r2SCAN+rVV10 run on KLiIn2I8 (space group P-3) finished: average volume per atom = 40.7 Å³ per atom
r2SCAN+SOC run on CsRbCu2F6 (space group I422), at 4 GPa finished: average volume per atom = 13.9 Å³ per atom
PET-OMat-S (machine-learned potential) run on LaSb (space group P4/mmm) finished: average volume per atom = 31.2 Å³ per atom [measured: LaSb (Fm-3m): volume = 34.17 Å³/atom (diffraction)]
r2SCAN meta-GGA run on SrLa3Ga2 (space group Pmc21) finished: average volume per atom = 32.1 Å³ per atom
r2SCAN meta-GGA run on V12RhGa3 (space group Pmmm) finished: average volume per atom = 13.5 Å³ per atom
r2SCAN meta-GGA run on Y5GeSe4 (space group Immm) finished: average volume per atom = 24.3 Å³ per atom
MACE-MPA-0 (machine-learned potential) run on PdZnO2 (space group R-3m) finished: average volume per atom = 12.2 Å³ per atom
SevenNet-l3i5 (machine-learned potential) run on Cu4InGaAl2S8 (space group Amm2) finished: average volume per atom = 19.5 Å³ per atom
r2SCAN meta-GGA run on Sc3ZrIn4 (space group Pmma) finished: average volume per atom = 22.2 Å³ per atom
PET-OMat-S (machine-learned potential) run on RhGa2 (space group Fm-3m) finished: average volume per atom = 17.3 Å³ per atom
r2SCAN meta-GGA run on CePd2Al2 (space group P4/nmm) finished: average volume per atom = 19.3 Å³ per atom [measured: volume = 19.09 Å³/atom (293 K, diffraction)]
vdW-DF3-opt2 run on NaYTe4O10 (space group P42/nbc) finished: average volume per atom = 16.8 Å³ per atom [measured: volume = 16.82 Å³/atom (298 K, diffraction)]